DFT results

- hexagonal close-packed magnesium metal: DFT-PBEsol density of states within about 0.2 eV of the Fermi level 0.377 states/eV per atom, mean Fermi velocity 9.947 10⁵ m/s, Drude plasma energy (mean over directions) 7.753 eV, Drude plasma energy (in the basal plane) 7.566 eV, Drude plasma energy (along c) 8.113 eV, resistivity times mean free path, ρλ (mean over directions) 9.406 10⁻¹⁶ Ω m²
- O4ReRu in C2/m: DFT-r2SCAN largest atomic moment 0.54 μB, magnetisation 0.14 T, size of the spin polarisation at Fermi level 56 %, lead of parallel spins over the best other order 4.5 meV per magnetic atom
- LiAlCl4 (lithium aluminum chloride) in P-42c: DFT (LDA) depth of absorption at 30.4 nm by TDDFT 469.8 nm, depth of absorption at 58.4 nm by TDDFT 13.4 nm, reflectance at 30.4 nm by TDDFT 0.24 %, reflectance at 58.4 nm by TDDFT 6.8 %, depth of absorption at 30.4 nm over that at 58.4 nm 35.2
- CRuZr2 in P6_3/mmc: MACE-MPA-0 (machine-learned potential) lowest optical phonon at the zone centre (negative if imaginary) 42.05 cm⁻¹
- Co4Ge4Na3 in I-43m: DFT-PBEsol density 5.48 g/cm³, states at Fermi level 0.66 per eV per atom
- AgC in P-6m2: DD-RSH-CAM with spin-orbit coupling calculated band gap 2.29 eV
- AlInO3 in R3m: PW91 calculated smallest direct gap 2.113 eV
- Rb3Sr2Pd6Ge6 in I4/mmm: r2SCAN+rVV10 density 5.25 g/cm³, energy above competing phases 37 meV/atom, cohesive energy 3.91 eV/atom, states at Fermi level 0.59 per eV per atom
- CoGe (cobalt monogermanide) in Pnma, no spin: DFT-r2SCAN volume 12.8 Å³/atom
- Ba2TlSn in P4/mmm: DFT-r2SCAN density 6.44 g/cm³, energy above competing phases 103 meV/atom, cohesive energy 2.95 eV/atom, states at Fermi level 0.63 per eV per atom
- alpha-lithia: DFT-PBE shear modulus (Hill average) 67.83 GPa, Young's modulus (Hill average) 158.4 GPa, elastic constant C11 202.3 GPa, elastic constant C12 17.94 GPa, elastic constant C44 55.14 GPa; vs measured: Young's modulus 140 GPa (ceramic), C11 202 GPa (300 K, inelastic neutron scattering), C12 21.5 GPa (300 K, inelastic neutron scattering), C44 59 GPa (300 K, inelastic neutron scattering)
- SrCoP in P63/mmc, no spin: DFT-r2SCAN volume 19.6 Å³/atom
- GeH (germanium monohydride) in P-3m1, 2D form, 3 layers: DFT (LDA) cleavage energy 0.16 J/m2
- CsCl-type LiPd in Pm-3m: DFT-PBEsol phonon-limited resistivity at 300 K 3.4 μΩ cm
- Ac2O2Se in I4/mmm: DFT-PBE density 8.14 g/cm³, energy above competing phases 5 meV/atom, cohesive energy 6.28 eV/atom
- KS6Ta3 in R-3: r2SCAN+rVV10 formation energy -1.27 eV/atom
- gallium antimonide-I, at 3 GPa: B3PW91 calculated smallest direct gap 1.477 eV; vs measured: GaSb (zincblende, F-43m) at ambient pressure: band gap 0.81 eV (4 K)
- LiPt2 in Fd-3m: DFT-PBEsol density 13.32 g/cm³, mean distance to the nearest neighbour 2.746 Å, lattice constant a 7.344 Å, mean distance from the Li site to its 16 nearest neighbours 3.078 Å; vs measured: a = 7.6 Å (diffraction)
- Cs2O8OsW in I-42m: DFT-r2SCAN (remark: without LO-TO splitting) highest zone-center phonon frequency 1010 cm-1
- FeLiNi2O4 in I4/mmm: a learned potential, quasi-harmonic to first order, on a structure that the potential relaxed and DFT didn't thermal expansion along c at 300 K by a learned potential 12.4 10⁻⁶/K
- (11-20)-oriented MgO2Zn surface in R3m, 9.7 Å film: PBE+D3(BJ) calculated smallest direct gap 1.979 eV; vs measured: MgO2Zn (alloy, P63mc): band gap 4.5 eV (film)
- Bi2ITe in R-3m: r2SCAN+rVV10 density 7.32 g/cm³, energy above competing phases 20 meV/atom, cohesive energy 2.55 eV/atom
- Rb6CdBr8F32 in P422: r2SCAN+rVV10 volume 18.4 Å³/atom
- MgIn2Te4 (magnesium indium telluride) in I-4: DFT-HSE06 calculated band gap 1.85 eV